{"formula": "monoclinic In2Al6AsPSb6", "sg": "Cm, No. 8", "case": "-4.5% biaxial strain in the (001) plane", "xc": "DFT-HSE06", "unit-cell parameter a [angstrom]": 14.29, "cell parameter along the b axis [angstrom]": 8.238, "c lattice constant [angstrom]": 8.692, "mass per unit volume [g cm⁻³]": 4.763, "mean NN distance [angstrom]": 2.516, "distance from aluminum to the closest atom in its first coordination shell [angstrom]": 2.386}
{"formula": "monoclinic CdHg2Se2Te", "sg": "Cm, No. 8", "case": "point defect Sb_Te, 1 in 6", "xc": "DFT-r2SCAN", "unit-cell parameter a [angstrom]": 7.694, "cell parameter along the b axis [angstrom]": 13.33, "c lattice constant [angstrom]": 7.302, "doped-site bond distance d_avg, averaged over the 4 nearest neighbours [angstrom]": 2.740, "change in cell volume per atom [%]": -0.333}
{"formula": "monoclinic BaCdTiSe4", "sg": "P2_1/m, No. 11", "case": "+2% biaxial strain in the (100) plane", "xc": "DFT-r2SCAN", "unit-cell parameter a [angstrom]": 6.340, "cell parameter along the b axis [angstrom]": 7.699, "c lattice constant [angstrom]": 8.951, "mass per unit volume [g cm⁻³]": 4.829, "mean NN distance [angstrom]": 2.556, "distance from titanium to the closest atom in its first coordination shell [angstrom]": 2.387}
{"formula": "Li2IrIn", "sg": "F-43m", "xc": "DFT-r2SCAN", "unit-cell parameter a [angstrom]": 6.264, "mass per unit volume [g cm⁻³]": 8.672, "mean NN distance [angstrom]": 2.712}
{"formula": "trigonal TaNb2V2N5", "sg": "P3m1, No. 156", "xc": "DFT-PBEsol", "unit-cell parameter a [angstrom]": 2.859, "c lattice constant [angstrom]": 13.84, "mass per unit volume [g cm⁻³]": 9.136, "mean NN distance [angstrom]": 2.132}
{"formula": "hexagonal FeS", "sg": "P-6m2, No. 187", "xc": "DFT-PBEsol", "remark": "not the ground state", "unit-cell parameter a [angstrom]": 3.154, "c lattice constant [angstrom]": 2.954, "mass per unit volume [g cm⁻³]": 5.735, "mean NN distance [angstrom]": 2.345, "distance from iron to the closest atom in its first coordination shell [angstrom]": 2.345, "largest Fe–ligand distance in the first coordination shell [angstrom]": 2.345, "experiment": "FeS (troilite, P-62c): density = 4.8 g/cm³"}
{"formula": "monoclinic RuSe2", "sg": "C2/m, No. 12", "xc": "r²SCAN+D3(BJ)", "unit-cell parameter a [angstrom]": 12.62, "cell parameter along the b axis [angstrom]": 3.583, "c lattice constant [angstrom]": 5.748, "mass per unit volume [g cm⁻³]": 7.099, "mean NN distance [angstrom]": 2.404, "cell angle beta (conventional cell) [deg]": 111.2, "experiment": "RuSe2 (pyrite, Pa-3): density = 8.25 g/cm³"}
{"formula": "WC-type ZrTe", "xc": "DFT-r2SCAN", "unit-cell parameter a [angstrom]": 3.807, "c lattice constant [angstrom]": 3.869, "mass per unit volume [g cm⁻³]": 7.485, "mean NN distance [angstrom]": 2.928, "minimum distance from Zr to any other atom [angstrom]": 2.928, "experiment": "a = 3.763, c = 3.862 Å (diffraction)"}
{"formula": "orthorhombic As2OS2", "sg": "Cmc2_1, No. 36", "xc": "rVV10", "unit-cell parameter a [angstrom]": 3.519, "cell parameter along the b axis [angstrom]": 14.97, "c lattice constant [angstrom]": 7.749, "mass per unit volume [g cm⁻³]": 3.742, "mean NN distance [angstrom]": 2.145, "mean nearest-neighbour (NN) separation for arsenic [angstrom]": 2.068}
{"formula": "orthorhombic CSe2", "sg": "Pnma, No. 62", "case": "at 4 GPa", "xc": "HSE06+D3", "unit-cell parameter a [angstrom]": 8.274, "cell parameter along the b axis [angstrom]": 6.140, "c lattice constant [angstrom]": 5.455, "mass per unit volume [g cm⁻³]": 4.074, "mean NN distance [angstrom]": 1.684, "distance from carbon to the closest atom in its first coordination shell [angstrom]": 1.684}
{"formula": "monoclinic Tl4SSe", "sg": "C2/m, No. 12", "case": "-1.6% biaxial strain in the (010) plane", "xc": "r²SCAN+rVV10", "unit-cell parameter a [angstrom]": 13.44, "cell parameter along the b axis [angstrom]": 4.372, "c lattice constant [angstrom]": 7.353, "mass per unit volume [g cm⁻³]": 8.524, "mean NN distance [angstrom]": 2.920, "distance from sulfur to the closest atom in its first coordination shell [angstrom]": 2.874}
{"formula": "rhombohedral TlBiTe2", "sg": "R-3m, No. 166", "xc": "DFT-PBEsol", "unit-cell parameter a [angstrom]": 4.501, "c lattice constant [angstrom]": 23.095, "experiment": "a = 4.527 Å (X-ray diffraction)"}